Simulation summary

At the PBEsol level, Sc2Ge2O7 (scandium digermanate) in #96 (remark: without LO-TO splitting) shows a highest phonon wavenumber at q = 0 (without LO–TO splitting) of 901 cm⁻¹.
At the r2SCAN level, MnRuFeAl in F-43m (remark: not the ground state; doubtful; without LO-TO splitting) shows a highest phonon wavenumber at q = 0 (without LO–TO splitting) of 321 cm⁻¹.
At the PBEsol level, Sc2Ru3In in Cmmm (remark: without LO-TO splitting) shows a highest phonon wavenumber at q = 0 (without LO–TO splitting) of 255 cm⁻¹.
At the PBEsol level, La3Ru2Ge3 in C2/m (remark: without LO-TO splitting) shows a highest phonon wavenumber at q = 0 (without LO–TO splitting) of 286 cm⁻¹.
At the r2SCAN level, SrPt3P in P4/nmm (remark: has imaginary modes; without LO-TO splitting) shows a highest phonon wavenumber at q = 0 (without LO–TO splitting) of 429 cm⁻¹.
According to r2SCAN, NaLa(CO3)2 in #26 (remark: without LO-TO splitting) has a highest phonon wavenumber at q = 0 (without LO–TO splitting) of 1504 cm⁻¹.
At the PET-OMat-S+D3(BJ) (machine-learned potential) level, C5H8F4N2O in C2/c (at 1.5 GPa) (remark: without LO-TO splitting) shows a highest phonon wavenumber at q = 0 (without LO–TO splitting) of 3074 cm⁻¹.
According to PBEsol, LiZnP in F-43m (remark: without LO-TO splitting) has a highest phonon wavenumber at q = 0 (without LO–TO splitting) of 380 cm⁻¹. In experiments on it, the highest zone-centre phonon is 363 cm⁻¹ (Raman scattering).